Computed values

cubic Cu<sub>3</sub>Fe<sub>4</sub>CmO<sub>12</sub> (Im-3)
functional: r2SCAN+U
computed smallest direct gap: 0.90 eV
computed E<sub>gap</sub> with SO coupling: 0.64 eV

tetragonal Ca<sub>11</sub>Si<sub>4</sub>O<sub>18</sub>S (I4/mmm)
functional: r2SCAN
number of electrons in occupied 3p states per Si atom: 0.9
Si 3p-band center vs. VBM (occupied states): -4.30 eV
number of electrons in occupied 2p states per O atom: 5.3
O 2p-band center vs. VBM (occupied states): -2.56 eV
number of electrons in occupied 3p states per S atom: 5.4
S 3p-band center vs. VBM (occupied states): -0.27 eV

AgCNS (C2/c), -0.5% biaxial strain in the (100) plane
functional: PBEsol
computed energy gap: 2.20 eV
experiment: AgCNS (C2/c): band gap = 3.4 eV (powder, nanostructure, diffuse reflectance)

orthorhombic CsCeCuS<sub>3</sub> (Cmcm)
functional: r2SCAN+rVV10
rms vibrational amplitude of Cs in the a direction at 298 K: 0.123 Å
RMS atomic displacement (Cs, b axis, 298 K): 0.120 Å
root-mean-square displacement of cesium along the c axis at 298 K: 0.159 Å
rms vibrational amplitude of Ce in the a direction at 298 K: 0.073 Å
RMS atomic displacement (Ce, b axis, 298 K): 0.108 Å
root-mean-square displacement of cerium along the c axis at 298 K: 0.075 Å